{"compound": "SnGe5Te7", "space_group": "Cmc21, no. 36", "method": "r²SCAN+rVV10", "plasma frequency [eV]": 2.46, "rms Fermi velocity [×10⁵ m/s]": 3.47, "resistivity times mean free path [×10⁻¹⁶ Ω m²]": 30.9, "lowest plasma frequency [eV]": 1.40, "highest plasma frequency [eV]": 3.20, "resistivity times mean free path along best axis [×10⁻¹⁶ Ω m²]": 19.6}
{"compound": "D019 Fe3Ge", "space_group": "P63/mmc", "method": "r²SCAN", "field gradient Vzz (Fe) [×10²¹ V/m²]": 2.86, "field gradient's asymmetry (Fe)": 0.08, "field gradient Vzz (Ge) [×10²¹ V/m²]": -0.48, "field gradient's asymmetry (Ge)": 0.00, "quadrupole coupling size (Ge) [MHz]": 2.29, "highest NQR line (Ge) [MHz]": 0.382}
{"compound": "CaLaO(BO3)", "space_group": "Pnma", "method": "r²SCAN", "isochoric specific heat at 298 K [J/(g K)]": 0.495}
{"compound": "Sr2MgSbO6", "space_group": "R-3, no. 148", "method": "r²SCAN", "resistivity times mean free path along worst axis [×10⁻¹⁶ Ω m²]": 36.1, "spin polarisation of current [%]": -100}
{"compound": "CaRhIn4", "space_group": "Pmma, no. 51", "method": "r²SCAN", "plasma frequency [eV]": 3.68, "rms Fermi velocity [×10⁵ m/s]": 7.78, "resistivity times mean free path [×10⁻¹⁶ Ω m²]": 29.5, "lowest plasma frequency [eV]": 3.06, "highest plasma frequency [eV]": 4.48, "resistivity times mean free path along best axis [×10⁻¹⁶ Ω m²]": 20.1}
{"compound": "interface of β-AlGaO3 with β-Al1.5In0.25Ga0.25O3 on a (−201) β-Ga2O3 substrate", "method": "a dielectric-dependent hybrid with spin–orbit coupling", "remark": "this method failed a lab check: barrier for holes", "hole barrier from the first layer into the second [eV]": 0.001}
{"compound": "Hg3AsS4Cl", "space_group": "P63mc, no. 186", "method": "r²SCAN-L", "formation energy [eV per atom]": -0.30}
{"compound": "Ba3Sc2MoO9", "space_group": "P-3m1, no. 164", "method": "r²SCAN", "electrons per atom (filled shells, O 2p)": 5.1, "band centre from the valence band top (filled shells, O 2p) [eV]": -1.92}
{"compound": "Fe3Rh", "space_group": "Fm-3m, no. 225", "method": "PBEsol+DMFT", "largest lasting moment of a d shell in the paramagnet [μB]": 2.417, "largest instantaneous moment of a d shell [μB]": 2.690}
{"compound": "LaZnGa3", "system": "slab model of the (100) surface, approximately 9 Å thick", "method": "AM05", "remark": "doubtful", "density of states within about 0.2 eV of the Fermi level [states/eV per atom]": 0.434}
{"compound": "Ca5Pd2Pt", "space_group": "I4/mcm, no. 140", "method": "r²SCAN", "unscreened plasma energy of free electrons [eV]": 2.43, "least unscreened plasma energy over polarisations [eV]": 2.27, "lowest plasmon [eV]": 9.67, "plasmonic quality −ε1/ε2 at 633 nm": 0.56, "sunlight absorbed by an opaque piece [%]": 42, "daylight through a 10 nm film [%]": 43}
{"compound": "monoclinic CuNbO3(110) with a TaN(10-10) (P-6m2) overlayer", "method": "r²SCAN+rVV10", "remark": "this method failed a lab check: work of separation", "work of separation [J/m²]": 1.67}
{"compound": "NaCeSn2Br8", "space_group": "P2/m, no. 10", "method": "r²SCAN+U", "distance to the next valence band of its spin [eV]": 0.16, "distance to the valence top of the other spin [eV]": 0.16}
{"compound": "CsErP2O7", "space_group": "P21/c", "system": "at 300 K", "method": "r²SCAN", "frequency below which heat is carried in 100 nm grains (90%) [cm-1]": 365}
{"compound": "Au2AgSn4", "space_group": "R-3m, no. 166", "system": "at 3 GPa", "method": "AM05", "density of states within about 0.2 eV of the Fermi level [states/eV per atom]": 0.395}
{"compound": "ordered Mg0.5Cd0.5Te", "space_group": "R3m, no. 160", "system": "hole transport", "method": "r²SCAN with spin–orbit coupling", "Seebeck coefficient at 900 K (doping 1e+18 per cm³) [μV/K]": 648, "Seebeck coefficient at 900 K (doping 1e+19 per cm³) [μV/K]": 451, "Seebeck coefficient at 900 K (doping 1e+20 per cm³) [μV/K]": 260, "Seebeck coefficient at 900 K (doping 1e+21 per cm³) [μV/K]": 102}
{"compound": "HfZnAl4", "space_group": "Cmmm, no. 65", "method": "r²SCAN", "field gradient Vzz (Hf) [×10²¹ V/m²]": -0.59, "field gradient's asymmetry (Hf)": 0.35, "quadrupole coupling size (Hf) [MHz]": 48.1, "highest NQR line (Hf) [MHz]": 10.2, "field gradient Vzz (Zn) [×10²¹ V/m²]": 5.72, "field gradient's asymmetry (Zn)": 0.15}
{"compound": "lanthanum oxytelluride", "space_group": "I4/mmm, no. 139", "system": "uniaxially strained by +2.25% along [110]", "method": "r²SCAN", "lattice constant a [Å]": 4.165, "lattice constant c [Å]": 13.06, "density [g/cm³]": 6.414, "mean distance to the nearest neighbour [Å]": 2.629, "shortest distance from Te to its first shell of neighbours [Å]": 3.578, "longest distance from Te to its first shell of neighbours [Å]": 4.442, "experiment": "unstrained La2O2Te (I4/mmm): a = 4.119, c = 13.085 Å (powder X-ray diffraction)"}
{"compound": "Y3AgZn8", "space_group": "R3m", "method": "r²SCAN", "permittivity at 633 nm (ε1)": -10, "permittivity at 633 nm (ε2)": 21}
{"compound": "RbMgIn2Cl5", "space_group": "Immm, no. 71", "method": "r²SCAN+rVV10", "energy above hull [meV/atom]": 62, "cohesive energy [eV/atom]": 3.28, "density [g/cm³]": 3.27}
{"compound": "Ag3HfF7", "space_group": "Cm, no. 8", "method": "r²SCAN", "energy above hull [meV/atom]": 14, "cohesive energy [eV/atom]": 4.42, "density [g/cm³]": 6.64, "formation energy with spin-orbit coupling [eV/atom]": -2.495}
{"compound": "ZrCrB4", "space_group": "Cmmm", "method": "r²SCAN", "magnetic moment [μB per atom]": 0.00}
{"compound": "Hg2PCl2", "space_group": "C2/m, no. 12", "method": "r²SCAN", "lattice constant a [Å]": 8.753, "lattice constant b [Å]": 8.021, "lattice constant c [Å]": 7.698, "density [g/cm³]": 6.944, "mean distance to the nearest neighbour [Å]": 2.460, "β of the conventional cell [°]": 117.1, "experiment": "b = 7.977 Å (single crystal, single-crystal diffraction, on the paper's own axes)"}
{"compound": "ScGa15Mo8O48", "space_group": "Fmm2", "method": "r²SCANh", "calculated band gap [eV]": 1.92}
{"compound": "eta-AuSn4", "space_group": "Ccce, no. 68", "method": "r²SCAN", "rms displacement at 298 K (Au, a) [Å]": 0.124, "rms displacement at 298 K (Au, b) [Å]": 0.143, "rms displacement at 298 K (Au, c) [Å]": 0.121, "rms displacement at 298 K (Sn, a) [Å]": 0.131, "rms displacement at 298 K (Sn, b) [Å]": 0.137, "rms displacement at 298 K (Sn, c) [Å]": 0.136}
{"compound": "Ti2Co2Pt", "space_group": "Cmcm, no. 63", "method": "r²SCAN", "quadrupole coupling size (Co) [MHz]": 23.3, "highest NQR line (Co) [MHz]": 4.73}
{"compound": "Y8BTe4S3", "space_group": "R-3m, no. 166", "method": "r²SCAN+rVV10", "resistivity times mean free path along worst axis [×10⁻¹⁶ Ω m²]": 84.0}
{"compound": "C13H14ClN3O2", "space_group": "P21", "method": "r²SCAN+rVV10 shifted to the HSE06 gap", "refractive index at 589 nm (at 29° from c)": 1.62, "refractive index at 589 nm (at 38° from a)": 1.84, "refractive index at 589 nm (along b)": 1.89}
{"compound": "Cu2CrO4", "space_group": "I41/amd, no. 141", "method": "r²SCAN+U", "energy above hull [meV/atom]": 97, "density [g/cm³]": 5.45}
{"compound": "BaMg3Ga2Ge2O10Cl2", "space_group": "P-1, no. 2", "method": "derived from a search for surface states (r²SCAN)", "share of the crystal's semilocal gap that the face keeps [%]": 98}
{"compound": "C12H12Cl2N2O3", "space_group": "P-1, no. 2", "method": "r²SCAN+rVV10", "energy above hull [meV/atom]": 325, "cohesive energy [eV/atom]": 4.78, "density [g/cm³]": 1.61}
{"compound": "CaAc2RhO6", "space_group": "P21/c, no. 14", "method": "r²SCAN", "sizes of spin moments (with spin-orbit coupling, Rh) [μB]": 0.54, "net spin moment (with spin-orbit coupling) [μB per formula unit]": 0.98}